First-principles data

Within PBE, the sodium tantalum telluride Na3TaTe4 [I-43m, #217] (compare: mixture) is found to have a volume per atom (PBE) of 32.69 A^3/atom and a GGA-PBE formation energy E_form of -0.612 eV atom⁻¹.
KCu2Se2 [I4/mmm] (compare: unasked) was studied in PBE, where its volume per atom (PBE) equals 22.12 A^3/atom and its GGA-PBE formation energy E_form equals -0.534 eV atom⁻¹. When KCu2Se2 (Fmmm) is measured, the volume is 21.91 Å³/atom (diffraction).
AsCu3S4 [I-42m, #121] (compare: mixture) was studied in PBE, where its volume per atom (PBE) equals 18.76 A^3/atom and its GGA-PBE formation energy E_form equals -0.211 eV atom⁻¹. In experiments on AsCu3S4 (Pmn21), the volume is 18.27 Å³/atom (diffraction). In experiments on AsCu3S4 (phase not stated), the formation enthalpy is -172.2 kJ/mol (298 K, EMF).
the calcium yttrium carbide CaY2C6 [C2/m, #12] (compare: mixture) was studied in PBE, where its volume per atom (PBE) equals 14.40 A^3/atom and its GGA-PBE formation energy E_form equals -0.139 eV atom⁻¹.
double perovskite Ba2LiO6Os (compare: elements) was studied in PBE, where its volume per atom (PBE) equals 13.58 A^3/atom, its GGA-PBE formation energy E_form equals -2.063 eV atom⁻¹ and its largest local magnetic moment in PBE equals 0.26 Bohr magnetons. In the lab, Ba2LiO6Os (Fm-3m) shows a volume of 13.31 Å³/atom (diffraction).
Within PBE, intermetallic Li2PbSn2 [Cmmm, #65] (compare: mixture) is found to have a volume per atom (PBE) of 23.32 A^3/atom and a GGA-PBE formation energy E_form of -0.214 eV atom⁻¹.
Within PBE, alpha-quartz GeO2 [P3121] (compare: structure) is found to have a volume per atom (PBE) of 14.39 A^3/atom and a GGA-PBE formation energy E_form of -1.585 eV atom⁻¹. Measurements on it find a volume of 13.53 Å³/atom (diffraction) and a formation enthalpy of -551 kJ/mol (hexagonal, 298 K).